Computed values

formula	symmetry	system	experimental value	functional	remark	result
ordered W0.5Mo0.5STe	Cm	two-dimensional (2D) nanosheet, 2 layers	-	r2SCAN+D3(BJ)	-	cleavage energy 0.42 J/m^2
KZn4As3	R-3m	-	-	HSE06	-	calculated direct gap E_g^dir 0.68 eV
Si: silicon with 2 Si and 1 Sn added, structure cb4231	-	-	-	r2SCAN	-	energy relative to the starting structure -3.01 eV
ordered Sc0.5Al0.5N	R-3m	-	-	PBEsol	-	average volume per atom 9.8 Å3/atom
ordered GeS0.5Se0.5	Pmc2_1	two-dimensional (2D) nanosheet, 1 layer	-	rev-vdW-DF2	-	cleavage energy 0.50 J/m^2
Ga2O3	P-3m1	-	-	a calculation of effective masses (r2SCAN on HSE06's structure, without spin-orbit coupling)	-	effective hole mass m_h* along the direction of smallest mass 0.98 m_0; effective hole mass m_h* along the direction of largest mass 9.33 m_0; splitting between the top two valence bands at the VBM 0.63 eV; smallest r²SCAN direct gap between the first and second conduction bands near the band edge 2.86 eV; minimum VB1–VB2 splitting over states near the VBM 0.36 eV
LiTbMo2O8	C2	-	-	HSE06	4f levels left out	calculated VBM–CBM gap 4.63 eV
δ′-NbN	P63/mmc	+1.2% biaxial strain in the (0001) plane	unstrained NbN (phase not stated): resistivity = 58 μΩ cm	r2SCAN	-	resistivity ρ at 300 K 18.4 micro-ohm cm
Ba2Ca3Cu4HgO10	P4/mmm	-	-	r2SCAN	-	calculated VBM–CBM gap 0.14 eV
Mn2CrO4	Imma	-	-	r2SCAN+U	-	calculated VBM–CBM gap 0.92 eV
C15b CaMgNi4	-	-	-	r2SCAN, for the best-conducting or the mean polarisation	above a zero of ε1 at 4.28 eV that is too damped to count	lowest plasmon energy for the electric field along the most conductive direction or averaged over directions 8.77 eV
LiRhSe2	P-3m1	-	-	r2SCAN+rVV10	-	average volume per atom 17.7 Å3/atom
CoSbS	P2_13	-	CoSbS (Pmn21): volume = 17.15 Å³/atom (diffraction)	PBEsol	-	average volume per atom 15.9 Å3/atom
Pd	Fm-3m	(001) surface, 3.9 Å film	-	rVV10	-	near-Fermi-level density of states (DOS, window half-width ≈ 0.2 eV) 2.061 states/eV per atom
VWCN	P3m1	-	-	PBEsol	-	lowest zone-center optical phonon frequency (negative if imaginary) 249.5 cm-1
OH2Br2Cl2	Cm	-	-	optB86b-vdW	-	mass per unit volume 2.80 g cm⁻³; energy relative to the most stable decomposition products 48 meV per atom